Simulation summary

* barium nickel tetrafluoride in Cmc21: r2SCAN+U mean atomic volume 14.6 Å3/atom; vs measured: volume = 14.59 Å³/atom (296 K, diffraction)
* NbRuWTe6 in P-62c: r2SCAN+rVV10 mean atomic volume 28.6 Å3/atom